Simulation summary

Task: estimate the r2SCAN+rVV10 result for Nb2NiSeS4 in Cmcm.
Answer: 3d-projected local density of states at the Fermi level per eV per nickel atom 0.29, 4d-projected local density of states at the Fermi level per eV per niobium atom 0.41, 4p-projected local density of states at the Fermi level per eV per selenium atom 0.12 and 3p-projected local density of states at the Fermi level per eV per sulfur atom 0.085

Q: What does r2SCAN+rVV10 give for hexagonal GaN(11-20) on top of orthorhombic InVO<sub>4</sub>(011)?
A: The work of separation is 1.16 J m-2, the shortest film–substrate distance is 1.88 Å and the interface dipole (ID) is -0.547 eV.

Q: What does r2SCAN meta-GGA give for MgRuGe in Pnma?
A: The volume per atom is 16 A^3/atom.

Q: What does r2SCAN meta-GGA give for Cm6HfO12 in R-3?
A: The vib. free energy (50 K) is 49 meV/atom, the vib. free energy (100 K) is 46 meV/atom, the vib. free energy (200 K) is 33 meV/atom, the vib. free energy (298 K) is 11 meV/atom, the vib. free energy (600 K) is -96 meV/atom and the vib. free energy (1000 K) is -296 meV/atom.

When NiP2 (C2/c) is measured, the volume is 14.50 Å³/atom (diffraction).
Task: estimate the r2SCAN meta-GGA result for cubic nickel diphosphide.
Answer: volume per atom 13 A^3/atom

Q: What does r2SCAN meta-GGA give for orthorhombic intermetallic Sr<sub>2</sub>Rh<sub>5</sub>Ga<sub>4</sub> in Fmmm?
A: The perceptual lightness L* is 77, the a* value is 0.00, the CIELAB yellow-blue coordinate b* is 5 and the chroma (C*<sub>ab</sub>) is 5.

Q: What does r2SCAN+U+rVV10 give for monoclinic rubidium thallium iron chloride (RbTlFe<sub>2</sub>Cl<sub>8</sub>) in C2/m?
A: The average QTAIM atomic volume of Rb is 28.8 Å^3, the average QTAIM atomic volume of Tl is 32.6 Å^3, the average QTAIM atomic volume of Fe is 11.1 Å^3 and the average QTAIM atomic volume of Cl is 33.1 Å^3.

Task: estimate the HSE06 hybrid DFT result for Li on Al's site next to Li on Al's site in wurtzite AlN in P63mc (remark: Li_Al–Li_Al(-4) may not be converged; Li_Al–Li_Al can rearrange into a lower defect).
Answer: E<sub>bind</sub> (Li<sub>Al</sub><sup>-2</sup> + Li<sub>Al</sub><sup>-2</sup> -> (Li<sub>Al</sub>-Li<sub>Al</sub>)<sup>-4</sup>, isolated defects minus complex) -2.31 eV

Q: What does r2SCAN+rVV10 give for trigonal PtSe<sub>2</sub>(0001) on top of hexagonal Zn(0001)?
A: The work of separation is 0.532 J m-2, the shortest film–substrate distance is 2.72 Å and the work function difference (PtSe<sub>2</sub> minus Zn) is 0.700 eV.

Q: What does r2SCAN meta-GGA give for tetragonal calcium copper gold arsenide (Ca<sub>2</sub>Cu<sub>4</sub>AuAs<sub>3</sub>) in P-4m2?
A: The average QTAIM atomic volume of Ca is 13.7 Å^3, the average QTAIM atomic volume of Cu is 14.4 Å^3, the average QTAIM atomic volume of Au is 22.8 Å^3 and the average QTAIM atomic volume of As is 23.0 Å^3.

Q: What does r2SCAN+rVV10 give for tetragonal BaS<sub>3</sub>(100) on top of tetragonal SnO<sub>2</sub>(110), lattice match 2?
A: The work of separation is 1.44 J m-2, the shortest film–substrate distance is 2.51 Å and the interface dipole (ID) is -1.20 eV.

Q: What does r2SCAN meta-GGA give for ZnCuAl in Ama2?
A: The mass density is 6.441 g/cm^3, the mean nearest-neighbor separation is 2.571 Å, the lattice constant a is 4.510 Å, the lattice parameter b is 4.528 Å, the c lattice constant is 7.874 Å and the avg. NN distance at the Zn site (12 neighbors) is 2.671 Å.

Q: What does phonons at Γ and the response to a field (r2SCAN+rVV10) give for tetragonal thallium indium gallium telluride (Tl<sub>2</sub>InGaTe<sub>4</sub>) in P4<sub>2</sub>/mcm?
A: The DC dielectric constant specified in the AMSET settings is 30.4 and the effective POP energy is 9 meV.

Q: What does r2SCAN meta-GGA give for monoclinic Y<sub>4</sub>Ta<sub>2</sub>Si<sub>3</sub>C<sub>3</sub> in C2/c?
A: The density of electronic states at ε<sub>F</sub> is 0.38 per eV per atom.

Q: What does r2SCAN+U give for monoclinic CuCr<sub>2</sub>(P<sub>2</sub>O<sub>7</sub>)<sub>2</sub> in P2<sub>1</sub>/c?
A: The hole mass along the b-axis is 2.6 m_e.

Q: What does r2SCAN with HSE06 band edges give for a film of YNi on c-BN(110) (remark: this method failed its lab check)?
A: The n-type Schottky barrier is 2.45 eV and the p-type Schottky barrier is 3.33 eV.